DFT results

La5S6 (C2/m)
functional: r²SCAN+rVV10
remark: metallic, and in good metals electrons carry most of the heat
K/μ: 1.94
longitudinal sound velocity vL: 4.80 km s⁻¹
transverse speed of sound: 2.65 km s⁻¹
average sound velocity: 2.96 km s⁻¹
Debye temp.: 292 K
amorphous limit of the lattice thermal conductivity: 0.62 W/(m·K)

KHfS2F (P2_1/m)
functional: r²SCAN
number of electrons in occupied 2p states per F atom: 5.6
occupied F 2p band center relative to the valence band maximum: -4.77 eV

LaSeI (R-3m)
functional: HSE06, with r²SCAN's spin-orbit correction
theoretical band gap energy Eg of the photodiode material: 3.26 eV

RbRuAsO6 (P312)
functional: r²SCAN
in-plane (ab) electron effective mass: 2.5 m₀
electron effective mass me* along the c direction: 4.7 m₀

Au4Cd2Sn3BiSb2 (I-42m)
functional: GGA-PBEsol
lowest optical phonon frequency at Γ (imaginary shown as negative): 36.15 cm-1

LaPd3Au2 (P6/mmm), using the SrPd3Au2 cell parameters
functional: r²SCAN
mean distance to the closest neighbouring atom: 2.819 Å
La-site bond length averaged over the 18 nearest neighbours: 3.430 Å

CaIr2P2 (P3221), (10-10) surface, ending in half a plane of P over Ca and, on the other side, ending in half a plane of P over P and Ir
functional: r²SCAN
mean surface energy γ: 1.44 J m⁻²
tensile surface stress averaged over both faces and all in-plane directions: 1.5 N/m

Zn5S3Te2 (C2), -3% [010] uniaxial strain
functional: GGA-PBEsol
elastic strain energy: 3.103 meV per atom
uniaxial tensile stress (negative in compression): -1.430 GPa

K3(B12H12)Cl (R-3m)
functional: r²SCAN
hull distance: 7 meV per atom
E_coh per atom: 4.32 eV atom⁻¹
calculated density: 1.58 g/cm3

Sr3OsO6 (P-1)
functional: r²SCAN
remark: has imaginary modes; may be too low, without LO-TO splitting
upper limit of the phonon spectrum: 768 cm-1

SbAsS3 (Pnma), (013) facet
functional: r²SCAN+rVV10
surface energy γ: 0.27 J m⁻²

holmium orthoniobate (C2/c)
functional: r²SCAN
energy separation between the two highest valence bands: 0.09 eV

largely disordered Pd3Ba on an a-HfO2 substrate
functional: r²SCAN
remark: a learned potential made the glass
vacuum work function of the separated metal slab: 2.704 eV
unrelaxed W_sep: 2.119 J m⁻²

ScHf3Os4 (Im-3m)
functional: r²SCAN
bulk elastic modulus: 224 GPa

yttrium titanium oxysulfide (I4/mmm), CB electrons
functional: r²SCAN + spin-orbit coupling
remark: The undoped crystal's own electrons and holes change the coefficient by 10 μV/K or more up to 10¹⁸ per cm³ at 900 K, and the second set's often at heavier doping and lower temperature too. Those values hang on the gap, and on giving electrons and holes the same relaxation time. r2SCAN usually makes a gap too narrow. HSE06 gives these bands a gap of 1.91 eV
peak thermoelectric power factor per relaxation time at 300 K: 9.7 ×10¹⁰ W/(m K² s)
peak thermoelectric power factor per relaxation time at 600 K: 19 ×10¹⁰ W/(m K² s)
peak thermoelectric power factor per relaxation time at 900 K: 27 ×10¹⁰ W/(m K² s)

HfTi2Cu3 (P-3m1)
functional: AM05
magnetic moment per atom: 0.38 Bohr magnetons per atom

Co2TeSeS2 (P2_1), 2/2 SL
functional: GGA-PBEsol
volume: 16.1 A^3/atom

Ba2V2O5 (P4/mmm)
functional: r²SCAN+U
reflectance dip wavelength: 690 nm
R at the reflectance dip: 12 %

Pt2Ni5 (C2/m), (001) facet, film thickness 5.7 Å
functional: GGA-PBEsol
work function: 4.59 eV

Ho3ScO6 (R-3)
functional: HSE06
remark: 4f levels left out
theoretical VBM–CBM gap: 6.14 eV

Ni3Pt2O7 (P-1)
functional: r²SCAN
formation enthalpy: -0.76 eV atom⁻¹

defect chalcopyrite mercury selenogallate
functional: r²SCAN+rVV10
lattice vibrational free energy at 50 K: 26 meV per atom
lattice vibrational free energy at 100 K: 20 meV per atom
lattice vibrational free energy at 200 K: -4 meV per atom
lattice vibrational free energy at 298 K: -40 meV per atom
lattice vibrational free energy at 600 K: -191 meV per atom
lattice vibrational free energy at 1000 K: -452 meV per atom

SmOs4B4 (P4_2/n)
functional: r²SCAN
shortest B–B distance: 1.77 Å
nearest-neighbour bond length d(Os–B): 2.12 Å
nearest-neighbour bond length d(Sm–B): 2.91 Å

CsTlPbF6 (P312)
functional: r²SCAN
conduction-band effective mass: 7.30 m₀

C18H20CuN6O10 (P-1)
functional: r²SCAN+rVV10
volume: 9.5 A^3/atom

Li2PbGeS4 (I-42m)
functional: r²SCAN0
theoretical VBM–CBM gap: 3.98 eV
experiment: optical gap 2.41 eV (reported as an indirect gap, at an unstated temperature)

CdAlAsSe (R3m), arsenic vacancy
functional: DD-RSH-CAM
remark: further charges may be stable
(2−/−) charge transition level above the VBM: 2.02 eV
(2−/−) charge transition level below the CBM: 0.32 eV

Ti3VMo2Ru2N4 (C2)
functional: GGA-PBEsol
remark: doubtful: it relaxed to a cell whose proportions differ from the given one's by over 8%
volume: 11.4 A^3/atom

Sc2HfC2 (R-3m)
functional: r²SCAN
absolute value of eQV_zz/h at the hafnium nucleus: 275 MHz
highest Hf NQR frequency: 58.9 MHz
principal component of the electric field gradient at the carbon site: 0.33 ×10²¹ V/m²
carbon electric field gradient (EFG) asymmetry parameter: 0.00

YCuSnSe3 (P2_1/m)
functional: r²SCAN shifted to the HSE06 gap
theoretical absorption threshold measured from the band-gap energy: 0.51 eV
threshold energy for direct absorption of 10 per micrometer: 2.85 eV
α_direct at λ = 589 nm: 0.00 per μm
ideal solar cell efficiency for a 0.5 μm thick absorber with direct absorption only: 12.1 %

Sr3UO2(TeO3)4 (C2/c)
functional: r²SCAN
elastic stiffness C46: -3.0 GPa

Y6Rh5Cu (Cmmm)
functional: r²SCAN
ε1 at 633 nm: -5.2
imaginary permittivity ε″ at 633 nm: 9.8